cubic perovskite PbGeO<sub>3</sub>
functional: r2SCAN meta-GGA
bulk elastic modulus: 193 GPa
experiment: bulk modulus 196 GPa (powder, Birch-Murnaghan fit to diamond-anvil-cell P-V data)